Measured properties

Experiments find that ThH4C4O10 (C2/c, 76 atoms per cell, 296 K, diffraction) has a cell volume V of 860.2 Å³.
Experiments find that C6H11O4N (C2, Z = 4, 292 K, diffraction) has a cell volume V of 784.8 Å³.
Experiment gives Tl2Cd2S3O12 (P213, 76 atoms per cell, 295 K, diffraction) a cell volume V of 1132 Å³.
Experiments find that GeSb2Te4 (trigonal, R-3m, hexagonal axes, Z = 3) has a cell volume V of 641.3 Å³.
Experiment gives Na2MgFeF7 (Imma, 44 atoms per cell, powder) a cell volume V of 557.1 Å³.
Experiment gives Ta7Fe3B8 (P6/mmm, 18 atoms per cell, 295 K, diffraction) a cell volume V of 195.5 Å³.
Experiment gives MnH7C3NO6 (Pna21, Z = 4, 150 K, diffraction) a cell volume V of 690.9 Å³.
Experiments find that Ba4I6O (P63mc, Z = 2, single crystal, 150 K, single-crystal X-ray diffraction) has a cell volume V of 855.5 Å³.